First-principles data

[r2SCAN] orthorhombic Ca2Au3In (Imm2, No. 44): nearest-neighbour bond length d(Au–In) = 2.68 Å, nearest-neighbour spacing d(Au–Au) = 2.69 Å, nearest-neighbour bond length d(Ca–Au) = 3.02 Å
[r2SCAN] orthorhombic PdPtB (Pmn2_1, No. 31): atomic volume = 13 Å³ per atom
[r2SCAN] hexagonal AmTa4O11 (P6_322, No. 182): density of states at the Fermi level = 0.36 per eV per atom
[r2SCAN] orthorhombic GaAm2SbO7 (Imma, No. 74): oxygen 2p occupation number per atom = 4.9, occupied O 2p band center relative to the valence band maximum = -4.58 eV
[r2SCAN with spin–orbit coupling] orthorhombic YIrGe2 (Immm, No. 71) (remark: The undoped crystal's own electrons and holes change the coefficient by 10 μV/K or more up to 10²¹ per cm³ at 300 K, up to 10²¹ at 600 K and up to 10²¹ at 900 K, and the second set's often at heavier doping and lower temperature too. Those values, of which some even have their sign reversed, hang on the overlap, and on giving electrons and holes the same relaxation time. HSE06 gives these bands no gap): intrinsic c-axis conductivity per unit relaxation time (σc/τ) at T = 300 K = 95 ×10¹⁸ per Ω m s, intrinsic c-axis conductivity per unit relaxation time (σc/τ) at T = 600 K = 94 ×10¹⁸ per Ω m s, intrinsic c-axis conductivity per unit relaxation time (σc/τ) at T = 900 K = 92 ×10¹⁸ per Ω m s
[r2SCAN+D4] orthorhombic ordered Mg0.75Zn0.25S0.5Te0.5 (Pmm2, No. 25): atomic volume = 26 Å³ per atom
[r2SCAN] hexagonal TmCo6Ge6 (P6/mmm, No. 191): CIELAB lightness = 74, CIE 1976 a* coordinate = 0.00, CIE 1976 b* coordinate = -1, CIELAB chroma C* = 1
[r2SCAN+U and HSE06] orthorhombic SrMn2CrF8 (Cmmm, No. 65): ν of the strongest IR band = 427 cm-1, integrated IR intensity (strongest peak) = 554 km/mol, IR intensity summed over all modes = 2864 km/mol, highest polar longitudinal optical phonon frequency = 529 cm-1
[r2SCAN+U+rVV10] monoclinic Ba2MnI6 (P2_1/c, No. 14): hull distance = 3 meV per atom, crystal density = 5.04 g cm⁻³, heat of formation with spin-orbit effects included = -1.659 eV atom⁻¹
[r2SCAN] tetragonal Ti2IrRhCo2Al2 (P-4m2, No. 115), neutral vacant Rh site (Va_Rh), 32-atom cell: average DOS within approximately ±0.4 eV of the Fermi level = 0.319 states/eV per atom, electron spin polarization in an energy window around EF = 70.91 %, total spin moment per cell = 5 μ_B, maximum atom-resolved spin moment = 1.248 μ_B
[MS2] HfZrNb2Ga2 (P4/mmm) (remark: doubtful: it includes the strain energy of another functional's geometry): heat of formation = -0.5 eV atom⁻¹
[r2SCAN] tetragonal Cs3TiOF5 (I4mm, No. 107): splitting of the top two valence bands = 0.00 eV
[r2SCAN+rVV10] triclinic C4H7Al3FN2O12P3 (P-1, No. 2): aluminum 3p occupation number per atom = 0.7, occupied Al 3p band center relative to the valence band maximum = -4.86 eV, carbon 2p occupation number per atom = 2.8, occupied C 2p band center relative to the valence band maximum = -4.61 eV, phosphorus 3p occupation number per atom = 1.1, occupied P 3p band center relative to the valence band maximum = -5.43 eV
[MACE-MPA-0+D3(BJ) (machine-learned potential)] Ba2SiO4 (P21/m), -1.2% biaxial strain in the (100) plane: atomic volume = 17 Å³ per atom; vs measured: unstrained Ba2SiO4 (Pnma): volume = 15.84 Å³/atom (diffraction)
[optPBE-vdW] tetragonal TaCo6Al (P4/mmm, No. 123): calculated electronic band gap = 0.0 eV
[r2SCAN] tetragonal LaYV2O8 (I-4m2, No. 119), at 300 K: frequency below which phonons contribute 50% of κL = 61 cm-1, frequency below which phonons contribute 90% of κL = 172 cm-1
[r2SCAN+rVV10] amorphous 30SiO2-70TeO2 (mol%) (remark: a learned potential made the glass; this method failed its lab check; its conductivities tend to be low): Allen–Feldman (AF) thermal conductivity at T = 300 K = 0.534 W/m-K, thermal diffusivity κ/(ρc) at 300 K = 0.267 mm²/s
[r2SCAN+rVV10] monoclinic Tl5AcS4 (C2/m, No. 12): hole eff. mass (b direction) = 0.22 mₑ, out-of-plane hole effective mass (⊥ ab) = 0.33 mₑ, mh* along a = 2.3 mₑ
[r2SCAN] Na4Ga3Ge3O12Cl sodalite, at 600 K: median mean free path of heat carriers = 25 nm, median phonon group velocity (heat-carrying modes) = 2.3 km s⁻¹, median lifetime of the phonons responsible for heat conduction = 9.0 ps
[r2SCAN] monoclinic Al3BN2As2 (Cm, No. 8): lowest q = 0 optical phonon frequency ν_opt (minus sign if imaginary) = 105.8 cm-1
[r2SCAN] Sr2MgGe2O7 (P-421m): net spin moment = 0.0 μ_B/atom
[r2SCAN+rVV10] Zr5Si3(0001) [P6_3/mcm]/CdS(10-10) [P6_3mc] stack (remark: this method failed a lab check: work of separation): ideal work of separation (W_sep) = 2.54 J/m²
[HSEsol] (100)-oriented tetragonal CaNiO3 surface (I4/mcm, No. 140), 7.6 Å film (remark: doubtful: this k-mesh is coarse for a metal): work function Φ = 6.0 eV
[WC] trigonal CdZn2SeTe2 (P3m1, No. 156): atomic volume = 28 Å³ per atom
[r2SCAN+rVV10] 2H-VTe2: CIELAB lightness = 70, CIE 1976 a* coordinate = 0.00, CIE 1976 b* coordinate = -3, CIELAB chroma C* = 3
[r2SCAN] monoclinic LiVTe2 (C2/m, No. 12): average interband ε₂ between 800 and 2500 nm = 7.8
[r2SCAN with spin–orbit coupling] orthorhombic Ca3GaAs3 (Pnma, No. 62): VB spin splitting = 0.00 meV, VB spin-splitting coefficient α = 0.00 eV Å, spin-orbit-induced spin splitting in the conduction band = 0.00 meV, spin-splitting coefficient αCB = 0.00 eV Å
[r2SCAN] cubic LuNi (Pm-3m, No. 221): heat of formation = -0.4 eV atom⁻¹; vs measured: LuNi (Pnma): formation enthalpy = -95 kJ/mol (by high-temperature direct synthesis calorimetry)
[r2SCAN] cubic CrFe4Pt (F-43m, No. 216): elastic stiffness C11 = 255 GPa, elastic stiffness C12 = 116 GPa, elastic stiffness C44 = 120 GPa
[r2SCAN] tetragonal ordered Cd0.5Zn0.5GeAs2 (I-4, No. 82): elastic stiffness C16 = -0.1 GPa
[r2SCAN+rVV10] kermesite (Sb2OS2): hole DOS effective mass = 2.3 mₑ, valence band effective density of states Nv at 300 K = 8.8e+19 per cm³, splitting of the top two valence bands = 0.18 eV
[r2SCAN] orthorhombic ordered Al0.8Ga0.2As (Imm2, No. 44): lowest q = 0 optical phonon frequency ν_opt (minus sign if imaginary) = 72.97 cm-1